Calculated properties

Calculations on a random alloy of CuGa(S1−xSex)2 (x = 0.104) in No. 122 with HSE06 yield a computed E_g^SOC of 2.04 eV and a computed band gap bowing parameter of 0.15 eV. With r2SCAN, we obtain for Nb5Rh6Sn in No. 65 a computed E_g^SOC of 0.00 eV. Calculations on Hf2PdRh in No. 12 with r2SCAN yield a computed E_g^SOC of 0.00 eV. Calculations on LaCuAuSi2 in I-4m2 with r2SCAN yield a computed E_g^SOC of 0.00 eV. Calculations on O48OsTe15 in No. 148 with r2SCAN yield a computed E_g^SOC of 0.37 eV. In the lab, IrO3Sr (Pnma) shows a band gap of 0 eV (a metal, no gap). With HSE06, we obtain for IrO3Sr in No. 194 a computed E_g^SOC of 0.00 eV. With r2SCAN, we obtain for Au4Si in No. 20 a computed E_g^SOC of 0.00 eV. With r2SCAN, we obtain for AgAuSn3 in No. 15 a computed E_g^SOC of 0.00 eV. Calculations on S8SnTa3 in No. 186 with r2SCAN yield a computed E_g^SOC of 0.00 eV. With HSE06, we obtain for BiSbY2 in No. 141 a computed E_g^SOC of 0.00 eV. Calculations on Ag3Bi8Sr4 in No. 115 with r2SCAN+rVV10 yield a computed E_g^SOC of 0.00 eV. With HSE06, we obtain for CsOsP2Rh in No. 119 a computed E_g^SOC of 0.00 eV. With HSE06, we obtain for a random alloy of CaxSr1−xMoO4 (x = 0.65) in No. 88 a computed E_g^SOC of 5.00 eV and a computed band gap bowing parameter of 0.06 eV. Calculations on Ti2AuZn2 in P4/mbm with r2SCAN yield a computed E_g^SOC of 0.00 eV. Calculations on Sc4SnSe3 in I4/mmm with HSE06 yield a computed E_g^SOC of 0.00 eV. Calculations on a random alloy of SrZrxSn1−xO3 (x = 0.25) in No. 62 with HSE06 yield a computed E_g^SOC of 4.40 eV and a computed E_g (direct) of 4.57 eV. Calculations on AuCNZr3 in No. 164 with r2SCAN yield a computed E_g^SOC of 0.00 eV. Calculations on HfNb8Zr3 in No. 160 with r2SCAN yield a computed E_g^SOC of 0.00 eV. With HSE06, we obtain for Ni2PtSi in No. 140 a computed E_g^SOC of 0.00 eV. Calculations on W3BC in Cmcm with r2SCAN yield a computed E_g^SOC of 0.00 eV. With r2SCAN, we obtain for Au3Ba4Ga in No. 25 a computed E_g^SOC of 0.00 eV. With r2SCAN+rVV10, we obtain for NiV2Te5 in Cmcm a computed E_g^SOC of 0.00 eV. With HSE06, we obtain for a random alloy of HfxZr1−xSiO4 (x = 0.5) in No. 141 a computed E_g^SOC of 6.64 eV, a computed E_g (direct) of 6.94 eV and a computed band gap bowing parameter of 0.96 eV. Calculations on Cu3PtTi2 in No. 70 with r2SCAN yield a computed E_g^SOC of 0.00 eV.